First-principles data

[r2SCAN meta-GGA] La₂RhPd₃P₄ (#115): volume per atom = 17.8 A^3/atom
[r2SCAN meta-GGA] Na₃Cr₃TaS₈ (#12): volume per atom = 18.9 A^3/atom
[r2SCAN meta-GGA] SrIrPd (Imma): volume per atom = 19.5 A^3/atom
[rVV10] ZrTe (P4/nmm), +1.2% biaxial strain in the (001) plane: volume per atom = 26.8 A^3/atom [expt.: unstrained ZrTe (P-6m2): volume = 23.63 Å³/atom (diffraction)]
[r2SCAN meta-GGA] Ta₆WMo₅ (#71): volume per atom = 16.6 A^3/atom
[r2SCAN meta-GGA] HfZr₅FeAs₂ (#38): volume per atom = 19.2 A^3/atom
[r2SCAN meta-GGA] Sr₂Ag₅Cd₅ (#47): volume per atom = 23.2 A^3/atom
[r2SCAN meta-GGA] Sr4CoFeN4 (P4/mmm): volume per atom = 18.5 A^3/atom
[r2SCAN meta-GGA] BaCoIO₆ (#149): volume per atom = 14.3 A^3/atom
[r2SCAN meta-GGA] MgGaF₅ (#20): volume per atom = 11.0 A^3/atom
[r²SCAN+U+rVV10] K₂MnCl₄ (#14): volume per atom = 28.4 A^3/atom
[r²SCAN+D3(BJ)] C₅H₄N₂O₃Te₂ (#2), pressure: 2 GPa: volume per atom = 11.9 A^3/atom
[r²SCAN+rVV10] ZrPt3Ge2Si2 (Pm): volume per atom = 16.7 A^3/atom
[DFT (PBEsol)] K₂Pd₂CoS₄ (#69), antiferromagnetic order between adjacent (100) planes: volume per atom = 22.1 A^3/atom
[r²SCAN+rVV10] La₃MoAs₅ (#176): volume per atom = 23.2 A^3/atom
[PET-OMAD-S (machine-learned potential)] RbYS2 (R-3m), at 0.5 GPa: volume per atom = 26.1 A^3/atom [expt.: RbYS2 (R-3m) at ambient pressure: volume = 26.95 Å³/atom (302 K, diffraction)]
[r²SCAN+rVV10] CsLiNpS₃ (#63): volume per atom = 26.6 A^3/atom
[SCAN] Be₂SeTe (#115): volume per atom = 19.7 A^3/atom
[DFT (PBEsol)] Pb2CdSnTe4 (P4mm), P4mm order with 29% unlike pairs: volume per atom = 31.3 A^3/atom
[PET-OMAD-S (machine-learned potential)] chalcopyrite CdGeP₂ (#122), (110) in-plane biaxial strain of +1.6%: volume per atom = 22.6 A^3/atom [expt.: unstrained CdGeP2 (I-42d): volume = 22.15 Å³/atom (diffraction)]
[mBEEF] L10 CoPt (#123): volume per atom = 13.0 A^3/atom [expt.: volume = 13.34 Å³/atom (diffraction)]
[PET-MAD-S 1.6 (machine-learned potential)] B3N2P (I-4m2), at 9 GPa: volume per atom = 7.3 A^3/atom
[r²SCAN+rVV10] MgBr₂·4H₂O (#14): volume per atom = 11.5 A^3/atom
[vdW-DF3-opt1] SrGeN₂O₈ (#12): volume per atom = 10.7 A^3/atom
[r2SCAN meta-GGA] BaZrF₆ (#67): volume per atom = 15.0 A^3/atom [expt.: volume = 15.02 Å³/atom (293 K, diffraction)]
[r²SCAN+D3(BJ)] SiS2 (I4/mcm): volume per atom = 25.9 A^3/atom [expt.: SiS2 (I-42d): volume = 21.34 Å³/atom (diffraction)]
[r²SCAN+rVV10] CuZn₂ (#63): volume per atom = 12.7 A^3/atom
[r2SCAN meta-GGA] Ba₂HfZrN₄ (#82): volume per atom = 19.3 A^3/atom
[DFT (PBEsol)] ZrCo₂Si₂ (#139): volume per atom = 13.1 A^3/atom
[HSEsol] η-Ti₄Ni₂O: volume per atom = 12.4 A^3/atom [expt.: volume = 12.98 Å³/atom (diffraction)]
[r²SCAN+U] LTT Pr₂NiO₄: volume per atom = 13.4 A^3/atom [expt.: volume = 13.10 Å³/atom (diffraction)]
[r²SCAN+D3(BJ)] ZrNiBi (#63): volume per atom = 21.6 A^3/atom